Computed values

Formula, Space group, Case, Method, Remark, Result, lab value
Co3F5O, Pm, -, r2SCAN+U, -, volume 11.2 Å3/atom, -
Mg4Ag2In, R-3m, -, r2SCAN, -, bulk modulus B 51 GPa, -
VNi5, C2/m, -, r2SCAN, -, 11 component of the elastic stiffness tensor in Voigt notation 359 GPa; 12 component of the elastic stiffness tensor in Voigt notation 195 GPa; 13 component of the elastic stiffness tensor in Voigt notation 139 GPa; 22 component of the elastic stiffness tensor in Voigt notation 312 GPa; 23 component of the elastic stiffness tensor in Voigt notation 203 GPa; 33 component of the elastic stiffness tensor in Voigt notation 356 GPa, -
Cs2IrCl6, Fm-3m, "(110) surface, ending in 2 Cl over Cs2IrCl2, from the bulk band edges", r2SCAN+rVV10, -, surface ionization potential 6.24 eV, -
Pt2RuV, P4/mmm, with the lattice vectors of VFePt2, r2SCAN, -, lowest zone-center optical phonon frequency (negative if imaginary) 45.38 cm⁻¹, -
Cl6Pb2Pd, P2_1/c, -, r2SCAN+rVV10, -, phonon cut-off frequency ν_max 332 cm⁻¹; highest zone-centre LO frequency 332 cm⁻¹; DOS-weighted average phonon frequency ωav 140 cm⁻¹; Debye temperature θD from the average phonon frequency 268 K; width of the largest phonon bandgap 23 cm⁻¹; zero-point vibrational energy (ZPVE) 26.0 meV/atom, -
Al2CuGa, Cmcm, -, SevenNet-l3i5 (machine-learned potential), -, lowest zone-center optical phonon frequency (negative if imaginary) 41.72 cm⁻¹, -
AsCaFZn, P4/nmm, electrons, HSE06 with spin–orbit coupling, -, thermoelectric power (TEP) at 600 K with doping of 1e+18 per cubic centimetre -533 μV/K; thermoelectric power (TEP) at 600 K with doping of 1e+19 per cubic centimetre -342 μV/K; thermoelectric power (TEP) at 600 K with doping of 1e+20 per cubic centimetre -184 μV/K; thermoelectric power (TEP) at 600 K with doping of 1e+21 per cubic centimetre -62 μV/K, -
silver(I) fluoride (AgF), P6_3/mmc, -, r2SCAN, -, E_f -1.06 eV atom⁻¹, "AgF (fluorargyrite): formation enthalpy -48.9 kcal/mol, or -1.06 eV/atom (298 K)"
Ti2NiAl8, P4/mmm, -, PBEsol, -, lowest zone-center optical phonon frequency (negative if imaginary) 135.2 cm⁻¹; phonon resistivity ρph perpendicular to c at T = 300 K 21.71 μΩ-cm; e-ph resistivity at 300 K (I ∥ c) 43.06 μΩ-cm; electron-phonon coupling constant λ 0.375; electron MFP at 300 K 5.922 nm, -
L12 Ni3Pt, Pm-3m, "+1.5% biaxial strain parallel to (001), zero out-of-plane strain", r2SCAN, -, lowest zone-center optical phonon frequency (negative if imaginary) 141.1 cm⁻¹, -
SrAg, Pnma, -, r2SCAN, -, worst-axis resistivity scaling figure of merit ρ0 × λ 30.3 ×10⁻¹⁶ Ω m², -
AsInMgSn, P4mm, -, HSE06, doubtful, Fermi-surface average of vF 8.675 10⁵ m/s, -
La6O12U, R-3, -, r2SCAN, -, "Eg (r2SCAN, no SOC) 2.22 eV", -
Sr3Al4Ge2, P-62m, -, r2SCAN, -, shear elastic modulus 30.1 GPa; modulus of elasticity in tension 75.4 GPa; ν 0.25; ρ_calc 3.96 g/cm^3; bulk modulus 50.2 GPa; AU 0.33, -
Ba2F10Mg3, C2/m, -, "a hybrid's calculation of manganese's light (HSE06 ΔSCF on r2SCAN+U's structure, scaled to measurement)", -, Mn²⁺ photoluminescence (PL) energy 2.017 eV, -